Calculated properties

We ran DD-RSH-CAM with spin-orbit coupling on InSn₂Br₅ [I4/mcm, No. 140] and found that its theoretical DD-RSH-CAM E_g(min. direct) − E_g(fundamental) is 0.10 eV.

We ran DFT-r2SCAN on the FeSi-type PtGa (201) surface and found that its electron work function is 4.80 eV.

When WTe₂I [Pmmn, No. 59] is calculated with r2SCAN+rVV10, the total magnetic moment per atom is 0.00 μB/atom.

When Na₇LiSe₄ [P4̄3m, No. 215] is calculated with PET-OMAD-S (machine-learned potential), the E_f is -1.05 eV/atom.

When HoCuAsH [P4/nmm, No. 129] is calculated with DFT-r2SCAN, the density is 8.78 g/cm^3, the ΔE vs. competing phases is 43 meV atom⁻¹ and the total density of states (TDOS) at E_F is 0.02 per eV per atom.

We ran DFT-PBE on zinc-blende CdTe [F-43m] (at 2 GPa) and found that its theoretical E_gap is 0.76 eV. In experiments on CdTe (F-43m) at ambient pressure, the band gap is 1.45 eV (298 K).

When hexagonal Na3P [P63/mmc] (+2% biaxial strain in the (0001) plane) is calculated with PET-MAD-S 1.6 (machine-learned potential), the frequency of the lowest Γ-point optical mode (negative values denote imaginary frequencies) is -42.73 cm-1.

When Sc₂IrIn [Fm3̄m, No. 225] is calculated with DFT-r2SCAN, the density is 8.64 g/cm^3, the cohesive energy (E_coh) is 5.12 eV/atom and the total density of states (TDOS) at E_F is 0.485 per eV per atom.

When MgPtO₃ [R3c, No. 161] is calculated with DFT-HSE06, the theoretical E_g (direct) is 2.82 eV and the theoretical energy gap including spin-orbit interaction is 2.73 eV.

We ran DFT-r2SCAN on VNi3 [I4/mmm] and found that its E_f is -0.20 eV/atom.

When K8TeSe3 [Pm-3m] is calculated with PET-OMAD-S (machine-learned potential), the V/N is 38.5 Å³ per atom.

When AcCoO₃ [Pm3̄m, No. 221] is calculated with r2SCAN+U, the shear modulus G is 98.4 GPa and the modulus of elasticity in tension is 249 GPa.

When the AuGa (100) surface [Pnma, No. 62] is calculated with DFT-r2SCAN, the surface energy per unit area is 0.92 J m⁻².

We ran DFT-r2SCAN on Ni9Sn [P-3m1] and found that its density is 9.43 g/cm^3, its ΔE vs. competing phases is 54 meV atom⁻¹, its cohesive energy (E_coh) is 4.51 eV/atom and its total density of states (TDOS) at E_F is 1.04 per eV per atom.

When InAl₂N₃ [I4̄m2, No. 119] (-3% biaxial strain in the (001) plane) is calculated with PET-OMat-S (machine-learned potential), the energy relative to the unstrained structure is 15.92 meV atom⁻¹ and the mean biaxial stress (tension positive) is -7.186 GPa.

We ran PET-OMAD-S (machine-learned potential) on BaAlSiH [P3m1] and found that its elastic stiffness c44 is 41.22 GPa, its Poisson's ratio (Hill) is 0.200, its aggregate compressional wave velocity V_P is 4.998 km s⁻¹, its shear sound speed (polycrystalline) is 3.059 km s⁻¹ and its Debye temperature (elastic) is 368.3 K.

We ran r2SCAN+rVV10 on the (001) surface of AuThTe [P4/nmm] and found that its electron work function is 4.29 eV.

When TaNiSi [F4̄3m, No. 216] (on the lattice of HfNiSi) is calculated with WC, the total magnetic moment per atom is 0.00 μB/atom.

We ran DFT-PBEsol on GaAs (at 1.5 GPa) and found that its a is 5.624 Å, its density is 5.400 g/cm^3, its nearest-neighbor distance averaged over all atoms is 2.435 Å, its minimum first-shell distance around Ga is 2.435 Å, its maximum first-shell Ga–neighbour separation r_max is 2.435 Å and its volumetric change is -1.942 %. Measurements on GaAs (F-43m) at ambient pressure find a density of 5.3169 g/cm³ (single crystal, 298 K). Measurements on GaAs (zincblende, F-43m) at ambient pressure find a = 5.65 Å (298 K).

When LiNi₂ScO₄ [Cmmm, No. 65] is calculated with r2SCAN+U, the max. AM spin splitting is 0.31 eV, the average altermagnetic spin splitting is 0.042 eV and the energy of the lowest non-altermagnetic order relative to the lowest altermagnetic order is 0.7 meV per magnetic atom.

When BiGeTe3 [R-3] is calculated with r2SCAN+rVV10, the bulk modulus K is 24 GPa.

We ran TPSS on wurtzite InN [P63mc] (+2.4% biaxial strain in the (0001) plane) and found that its V/N is 16.4 Å³ per atom. As measured, unstrained InN (P63mc) has a volume of 15.39 Å³/atom (diffraction).

When Y₂HTe₂ [P6̄m2, No. 187] is calculated with DFT (LDA), the total magnetic moment per atom is 0.00 μB/atom.

We ran r2SCAN+D4 on Zn₂(SeO₃)Cl₂ [Pccn, No. 56] (remark: without LO-TO splitting) and found that its highest phonon wavenumber at q = 0 (without LO–TO splitting) is 837 cm-1.

We ran r2SCAN+rVV10 on CdIn2S4 [Fd-3m] and found that its theoretical E_gap is 1.81 eV. When it is measured, the band gap is 2.35 eV (single crystal, room-temperature optical absorption).

We ran DFT-r2SCAN on YThSbTe [R3m, No. 160] and found that its flat-surface absorptance averaged over the solar spectrum is 53 %, its Q_LSP (−ε′/ε″) at 800 nm is 0.47, its reflectance R at λ = 800 nm is 43 % and its visible light transmittance of a film 10 nm thick is 60 %.

We ran DFT-r2SCAN on NaLiZnO₂ [C2/m, No. 12] and found that its density is 3.68 g/cm^3, its ΔE vs. competing phases is 18 meV atom⁻¹ and its cohesive energy (E_coh) is 3.66 eV/atom.

When K₃MoO₃F₃ [R3, No. 146] is calculated with DFT-r2SCAN, the r2SCAN high-frequency relative permittivity is 2.39.

When MgZnO₂ [P4/mmm, No. 123] (-1.2% biaxial strain in the (001) plane) is calculated with DFT-PBEsol, the shear sound speed (polycrystalline) is 4.321 km s⁻¹ and the Debye temperature (elastic) is 677.8 K.

When CoPt2O3 [C2] is calculated with r2SCAN+U, the E_f is -0.81 eV/atom.

We ran VASP (PBEsol with hybrid band edges) on SnS, doped with 10^18.8 cm⁻³ Na, grown at 275 °C with anion share 1 and found that its common logarithm of the number of holes per cubic centimeter is 18.80, its log₁₀(solubility/cm⁻³) is 19.61 and its thermodynamic supersaturation is -0.192 eV.

When MgBiPo [R-3m] is calculated with DFT-HSE06, the theoretical E_gap is 0.00 eV.